compound, source, cell volume V
"YH2 (fluorite, Fm-3m, Z = 4, 298 K)", experimental, "141.2 Å³, or 11.76 Å³ per atom"
"ZnSe (wurtzite, P63mc, Z = 2)", experimental, "91.07 Å³, or 22.77 Å³ per atom"
"Mg3P4H28N2O24 (P-1, 61 atoms per cell, diffraction)", experimental, "521.2 Å³, or 8.54 Å³ per atom"
"Bi2Se3O10 (C2/c, Z = 4, 173 K, diffraction)", experimental, "875.1 Å³, or 14.59 Å³ per atom"
"CaAgSb (Pnma, 12 atoms per cell, diffraction)", experimental, "296.9 Å³, or 24.75 Å³ per atom"
"NpOs2 (cubic Laves phase (MgCu2 type), Fd-3m, 24 atoms per cell)", experimental, "426.6 Å³, or 17.78 Å³ per atom"
"GdPdP (Ni2In type, P63/mmc, 6 atoms per cell)", experimental, "113.5 Å³, or 18.92 Å³ per atom"
"K6Nb6Ge4O26 (hexagonal, P-62m, Z = 1, X-ray powder diffraction)", experimental, "593.9 Å³, or 14.14 Å³ per atom"
"SrB6 (Pm-3m, Z = 1)", experimental, "73.72 Å³, or 10.53 Å³ per atom"
"KNbO3 (cubic perovskite, Pm-3m, Z = 1, 698 K)", experimental, "65.03 Å³, or 13.01 Å³ per atom"
"Rb2TaCuSe4 (Fddd, Z = 8, diffraction)", experimental, "1985 Å³, or 31.01 Å³ per atom"
"Sr2CrMoO6 (rock-salt-ordered double perovskite, I4/m, 20 atoms per cell)", experimental, "239.6 Å³, or 11.98 Å³ per atom"
"BiOI (PbFCl type, P4/nmm, 6 atoms per cell, 298 K)", experimental, "145.9 Å³, or 24.32 Å³ per atom"
"Mo2SBr2 (Cmcm, Z = 12, single crystal, 297 K, single-crystal X-ray diffraction)", experimental, "1352 Å³, or 22.54 Å³ per atom"
"AuCu3 (L1_2, Pm-3m, 4 atoms per cell)", experimental, "52.73 Å³, or 13.18 Å³ per atom"
"Pd2As (P-62m, Z = 3, X-ray diffraction)", experimental, "137.2 Å³, or 15.25 Å³ per atom"